1. Zr<sub>3</sub>MnO (zirconium manganese oxide) [Pm-3m], uniaxially strained by -1% along [110]: CHGNet 0.3.0 (machine-learned potential) strain energy 0.535 meV per atom, σ (uniaxial, tension positive) -0.814 GPa
2. AlN (aluminum nitride) [F-43m], -3% strain along [110], no Poisson relaxation: GW (G₀W₀@HSE06) calculated lowest direct band-gap energy E<sub>dir</sub> 6.579 eV; vs measured: AlN (F-43m): smallest direct gap = 5.93 eV (film, spectroscopic ellipsometry)
3. Zr-Ni-Zn compound Zr<sub>4</sub>NiZn<sub>3</sub> [P4/mmm]: r2SCAN plasma frequency ω<sub>p</sub> 2.31 eV, root-mean-square Fermi velocity 2.80 ×10⁵ m/s, product of resistivity and mean free path 27.7 ×10⁻¹⁶ Ω m², min. plasma freq. 1.15 eV, maximum Drude plasma frequency 2.71 eV, ρ<sub>0λ</sub> along the best axis 20.3 ×10⁻¹⁶ Ω m²
4. Zn<sub>3</sub>Te<sub>2</sub>Se [Cc]: r²SCAN+rVV10 enthalpy of formation -0.6 eV/atom
5. ordered In<sub>0.8</sub>Ga<sub>0.2</sub>N [Cmc2<sub>1</sub>]: HSE06 calculated energy band gap 1.1 eV; vs measured: In0.8Ga0.2N (alloy, P63mc): band gap = 0.98 eV (film, 10 K, photoluminescence)
6. Cs<sub>2</sub>ZrI<sub>3</sub>Cl<sub>3</sub> [Fmm2]: r2SCAN enthalpy of formation -2.0 eV/atom
7. CaMg9Pd3 [C2/m]: r2SCAN C<sub>11</sub> 120 GPa, C<sub>12</sub> 28.9 GPa, C<sub>13</sub> 31.5 GPa, C<sub>22</sub> 79.2 GPa, C<sub>23</sub> 53.3 GPa, C<sub>33</sub> 91.9 GPa
8. Hf-Au compound HfAu<sub>2</sub> [I4/mmm]: r2SCAN vibrational Helmholtz free energy at 50 K 17 meV per atom, vibrational Helmholtz free energy at 100 K 10 meV per atom, vibrational Helmholtz free energy at 200 K -19 meV per atom, vibrational Helmholtz free energy at 298 K -60 meV per atom, vibrational Helmholtz free energy at 600 K -230 meV per atom, vibrational Helmholtz free energy at 1000 K -517 meV per atom
9. Ca<sub>5</sub>As<sub>3</sub> (calcium arsenide) [P6<sub>3</sub>/mcm]: HSE06 calculated energy band gap 0.0 eV
10. FeNi3 [C2/m]: r2SCAN bandwidth of hyperbolic dispersion 0.00 eV, mean imaginary dielectric constant ε₂ due to interband transitions at wavelengths of 800 to 2500 nm 28
11. ZrTiSSe3 [Cm]: r²SCAN+D3(BJ) volumetric mass density 4.875 g cm⁻³, mean NN distance 2.526 Å, lattice constant a 13.62 Å, b-axis length 3.635 Å, c-axis lattice parameter 6.301 Å, cell angle beta (conventional cell) 116.9 degrees
12. La<sub>6</sub>Sb<sub>3</sub>AsS<sub>2</sub> [C2/m]: r²SCAN+rVV10 reflectance at 450 nm 33 %, reflectance at 550 nm 31 %, reflectance at 633 nm 31 %, reflectance at 650 nm 31 %